Computed values

According to DFT-r2SCAN, K$_5$NpO$_5$ (C2) has a formation energy of -2.12 eV/atom.

According to DFT-r2SCAN, HoTl (Pm-3m) has a Raman scattering efficiency of the most intense mode of 0 ×10⁻⁹ per cm per sr and a total Raman scattering efficiency S of 0 ×10⁻⁹ per cm per sr.

At the DFT-r2SCAN level, TiGeSb (P4/nmm) shows a phonon cutoff energy of 33 meV.

At the DFT-HSE06 level, lead at the aluminum position (Pb$_{\mathrm{Al}}$) in LaAlO glass (atomic ratio La:Al:O = 20:20:60) (site-to-site average) (remark: this method failed its lab check; a learned potential made the glass) shows an Anderson effective correlation energy U for the 0 charge state of -0.38 eV.

At the r2SCAN+rVV10 level, Ba2TiSe4 (P21/m) shows a per-axis rms displacement of Ba atoms from equilibrium at 298 K of 0.124 Å, a per-axis rms displacement of Ti atoms from equilibrium at 298 K of 0.107 Å and a per-axis rms displacement of Se atoms from equilibrium at 298 K of 0.130 Å.

According to r2SCAN+rVV10 shifted to the HSE06 gap, C$_{14}$H$_{14}$CuN$_8$O$_{12}$ (P-1) has a n$_∞$ of 1.80, a high-frequency dielectric constant ε$_∞$ of 3.23, a 589 nm refractive index of 1.85, an optical birefringence (λ → ∞) of 0.481, a birefringence Δn at 589 nm of 0.551 and an Abbe coefficient of 20.

According to DFT-r2SCAN, NdCuGa$_3$ (I4mm) has a Drude plasma frequency of 4.96 eV, a v$_F$,rms of 8.01 ×10⁵ m/s, a ρλ of 17.7 ×10⁻¹⁶ Ω m², a minimum unscreened plasma frequency of 4.20 eV, a maximum plasma frequency of 5.30 eV and a resistivity–mean free path product along the best axis of 16.3 ×10⁻¹⁶ Ω m².

Experimentally, Te (amorphous) has a formation enthalpy of 2.7 kcal/mol, or 0.117 eV/atom (298 K). At the r2SCAN+rVV10 level, tellurium (Pnnm) shows a formation energy of 0.10 eV/atom.

At the DFT-r2SCAN level, Mg$_4$SiS$_6$ (Cc) (remark: signs depend on the cell's orientation) shows an ionic part of the EO coefficient r$_{23}$ of -0.83 pm/V, an ionic part of the EO coefficient r$_{31}$ of -0.21 pm/V, an ionic part of the EO coefficient r$_{53}$ of -0.12 pm/V, an ionic part of the EO coefficient r$_{13}$ of -0.32 pm/V, an ionic part of the EO coefficient r$_{33}$ of 0.00 pm/V and an ionic part of the EO coefficient r$_{21}$ of 0.32 pm/V.

According to r2SCAN+rVV10, C3H5NO2SZn (P212121) has an elastic modulus c$_{44}$ of 11.1 GPa, an elastic modulus c$_{55}$ of 22.9 GPa and an elastic modulus c$_{66}$ of 17.7 GPa.

According to DFT-PBEsol, Ca4Mg2BiAsSb2 (Pm) has a harmonic average of the effective mass of holes over crystal directions of 0.234 m_0, a polycrystalline shear modulus in the Voigt-Reuss-Hill approximation of 23.94 GPa, a Young's modulus (Voigt–Reuss–Hill average) of 59.74 GPa, a Hill-averaged Poisson ratio of 0.247 and a longitudinal sound velocity v$_l$ (polycrystalline) of 4.044 km s⁻¹.

According to DFT-r2SCAN, L12 Ni$_3$Cu (remark: metallic, and in good metals electrons carry most of the heat) has a PBEsol Wiedemann-Franz electronic thermal conductivity κ$_{el}$ at room temperature of 320 W/(m·K), a B/G of 2.34, a speed of longitudinal sound waves of 5.90 km s⁻¹, a speed of sound (transverse waves) of 3.08 km s⁻¹, a Debye-averaged speed of sound of 3.44 km s⁻¹, a Debye temperature T$_D$ of 465 K and a theoretical minimum κ$_L$ of 1.4 W/(m·K).

At the r2SCAN+rVV10 level, RbCrP$_2$SeS$_6$ (C2) shows a shortest P–S distance of 2.01 Å, a shortest P–Se distance of 2.29 Å, a shortest Cr–S distance of 2.42 Å and a shortest Rb–S distance of 3.45 Å.

According to r2SCAN+rVV10 with HSE06 band edges, InP(100) [F-43m] on PbZrO$_3$(001) [Pbam] has a VBM of InP relative to PbZrO$_3$ of 1.08 eV and a CBM of InP relative to PbZrO$_3$ of -1.07 eV.

According to r2SCAN+rVV10, La$_4$SnTe$_3$ (I4/mmm) (remark: metallic, and in good metals electrons carry most of the heat) has an electronic thermal conductivity at room temperature from the Wiedemann–Franz law (r2SCAN) of 26 W/(m·K), a B/G of 1.89, a speed of longitudinal sound waves of 3.92 km s⁻¹, a speed of sound (transverse waves) of 2.18 km s⁻¹, a Debye-averaged speed of sound of 2.43 km s⁻¹, a Debye temperature T$_D$ of 223 K and a theoretical minimum κ$_L$ of 0.44 W/(m·K).

At the PBEsol+D3 level, ordered Sr$_{0.75}$Ca$_{0.25}$Cl$_2$ (Pm-3m) shows a harmonic average of the effective mass of holes over crystal directions of 1.012 m_0.

At the DFT-r2SCAN level, LaLuY2O6 (Pm) shows a highest Γ-point phonon frequency of the simulation cell of 585.2 cm-1 and a mixing energy relative to LaYO$_3$ and LuYO$_3$ in the P2/m structure of 4.611 meV per atom.

At the DFT-PBEsol level, the (100) surface of LaRhSn2 (Cmcm) (9.0 Å film) shows a DOS near E$_F$ (about ±0.2 eV) of 0.708 states/eV per atom.

At the DFT-r2SCAN level, Ba$_2$AcSbO$_6$ (C2/m) shows a mean Bader atomic volume of barium of 24.2 Å³, a mean Bader atomic volume of actinium of 20.5 Å³, a mean Bader atomic volume of antimony of 9.0 Å³ and a mean Bader atomic volume of oxygen of 15.0 Å³.

Measurements on Hf3N4 (I-43d) find a bulk modulus of 227 GPa (powder, compression measurements). According to vdW-DF3-opt2, c-trihafnium tetranitride has an incompressibility of 251 GPa.

According to r2SCAN+rVV10 shifted to the HSE06 gap, Cs$_3$Li$_2$Br$_3$Cl$_2$ (I4/mmm) has a n$_o$(589 nm) of 1.69 and a RI at 589 nm (along c) of 1.68.

At the Boltzmann equation in the hybrid HSE06, with In's mass set to 45 level, ordered In$_{0.5}$Al$_{0.5}$F$_3$ (P312) (temperature: 300, mass of: In, mass: 45.0) shows a wave-like tunneling fraction of κ$_L$ at room temperature from the HSE06 Boltzmann transport equation with one element's atomic mass altered of 3.16 %, a four-phonon scattering fraction for heat-carrying phonons at room temperature (BTE, HSE06, one element's mass changed) of 10.7 %, a 50% heat accumulation mean free path Λ$_{50}$ at room temperature from the Boltzmann transport equation (HSE06, mass substitution on one element) of 36.6 nm, an a-axis lattice thermal conductivity at room temperature (BTE, HSE06, atomic mass of one element modified) of 8.67 W/(m·K), a lattice thermal conductivity along the b axis at room temperature from the Boltzmann transport equation in HSE06 with the atomic mass of one element changed of 8.67 W/(m·K) and a κ$_{lat}$,c (300 K, BTE, HSE06, mass substitution on one element) of 14.59 W/(m·K).

At the DFT-HSE06 level, interstitial chlorine (Cl$_{\mathrm{i}}$) in Suzuki phase Na$_6$CdCl$_8$ shows a transition level ε(0/+) measured from the VBM of 1.82 eV, a transition level ε(0/+) measured down from the CBM of 3.78 eV, a transition level ε(-/0) measured from the VBM of 2.46 eV and a transition level ε(-/0) measured down from the CBM of 3.14 eV.

At the DFT-r2SCAN level, AgCuGa$_2$O$_4$ (P-6m2) shows an average phonon frequency of the Ag atoms of 127 cm-1, an average phonon frequency of the Cu atoms of 165 cm-1, an average phonon frequency of the Ga atoms of 237 cm-1 and an average phonon frequency of the O atoms of 484 cm-1.

At the DFT-r2SCAN level, a (0001)-oriented surface of BaAl$_2$Sb$_2$O$_7$ (R32) (terminated by a half layer of Ba, with 3 O beneath, from the bulk band edges) shows a surface electron affinity of 1.15 eV.

At the DFT-r2SCAN level, K$_3$Ca$_2$NbO$_6$ (C2/m) shows a ΔE$_{hull}$ of 15 meV per atom, a crystal binding energy relative to isolated atoms of 5.17 eV/atom and a calculated density of 3.58 g/cm³.

According to DFT-r2SCAN, Zr$_2$Al$_3$ (Cmcm) has a Debye temperature from elastic constants of 504.9 K.

According to r2SCAN+rVV10, AlC3N5 (P21/c) has a computed band gap of 1.83 eV.

According to DFT-r2SCAN, LaCu$_2$In$_2$ (C2/m) has a reflectance at 450 nm of 49 %, a reflectance at 550 nm of 57 %, a reflectance at 633 nm of 57 % and a reflectance at 650 nm of 57 %.

According to DFT-PBEsol, a film, in (001) orientation, of MgY$_2$Se$_3$ (about 9 Å thick, orientation given in the ordered crystal's axes, with dysprosium in place of the outermost yttrium) has a computed band gap of 0.00 eV.

When unstrained Ba5Ta4O15 (P-3m1) is measured, the volume is 14.23 Å³/atom (diffraction). At the DFT-PBEsol level, hexagonal perovskite Ba$_5$Ta$_4$O$_{15}$ (uniaxial strain ε = -1.6% along [1-100]) shows an atomic volume of 14.0 Å³/atom.

At the r2SCAN + spin-orbit coupling level, electrons in SrB12H12 (P31c) shows a maximum PF/τ at 600 K of 19 ×10¹⁰ W/(m K² s) and a maximum PF/τ at 900 K of 24 ×10¹⁰ W/(m K² s).